* CrMn2O6Ta (R3): r2SCAN+U and HSE06 static dielectric constant 22
* scandia (R-3c): r²SCAN static dielectric constant 19 [experimental value: Sc2O3 (Ia-3): static permittivity 14]